First-principles data

crystal  symmetry  system  theory  result  experimental value
AlV2Ti2  I4/mmm  -  r2SCAN  hull distance 40 meV/atom; E_coh 4.65 eV/atom; density of states at the Fermi energy 0.83 per eV per atom; bare Sommerfeld coefficient 9.75 mJ/(mol K²); theoretical density 4.84 g/cm^3  -
Co7In  Fm-3m  at 2.5 GPa  PBEsol+DMFT  electronic specific heat coefficient 100.64 mJ/(mol K²)  -
SrNbSb2  R-3m  -  PBEsol+DMFT  electronic specific heat coefficient 11.484 mJ/(mol K²)  -
PtFeCr2Zr8  C222  -  PBEsol+DMFT  electronic specific heat coefficient 46.80 mJ/(mol K²)  -
rhombohedral Bi2Te3  R-3m  -  r²SCAN+rVV10  mean atomic volume V_at (T = 300 K) 35.49 A^3/atom; ρ(300 K) 7.49 g/cm^3; static bulk modulus 28 GPa; bulk modulus at 0 K 27 GPa; bulk modulus at 300 K 24 GPa; isobaric heat capacity at 300 K 124.5 J/(mol K)  volume = 33.95 Å³/atom (diffraction), density = 7.73 g/cm³ (298 K), bulk modulus = 28.1 GPa (powder, equation-of-state fit below 3.2 GPa), heat capacity = 28.8 cal/(mol K) (298 K)
Ni5Si  Pmmn  (010) surface, 10.9 Å film  PBEsol+DMFT  electronic specific heat coefficient 33.618 mJ/(mol K²)  -
ZnCO3·5H2O  P-1  -  r²SCAN+rVV10, harmonic, at constant volume  harmonic vibrational heat capacity at 298 K calculated with r2SCAN 238 J/(mol K)  -
ZnRh3  Pm-3m  -  PBEsol+DMFT  electronic specific heat coefficient 12.260 mJ/(mol K²)  -
Cr4CoMgO8  F-43m  -  r²SCAN+U  S_vib(50 K) 6 J/(mol K); S_vib(100 K) 31 J/(mol K); S_vib(200 K) 113 J/(mol K); S_vib(298 K) 200 J/(mol K); S_vib(600 K) 403 J/(mol K); S_vib(1000 K) 571 J/(mol K)  -
γ-BeNa2F4  Pnma  -  r2SCAN  S_vib(50 K) 9.8 J/(mol K); S_vib(100 K) 39.9 J/(mol K); S_vib(200 K) 103.6 J/(mol K); S_vib(298 K) 154.7 J/(mol K); S_vib(600 K) 261.1 J/(mol K); S_vib(1000 K) 346.5 J/(mol K)  -
2H-NbSe2  P63/mmc  -  PBEsol+DMFT  electronic specific heat coefficient 8.442 mJ/(mol K²)  Sommerfeld coefficient = 18.51 mJ/(mol K²) (2H)
MgPtCu2  P4/mmm  -  r2SCAN  hull distance 60 meV/atom; E_coh 4.19 eV/atom; density of states at the Fermi energy 0.20 per eV per atom; bare Sommerfeld coefficient 1.84 mJ/(mol K²); theoretical density 10.62 g/cm^3; DFT+SOC formation energy -0.379 eV/atom  -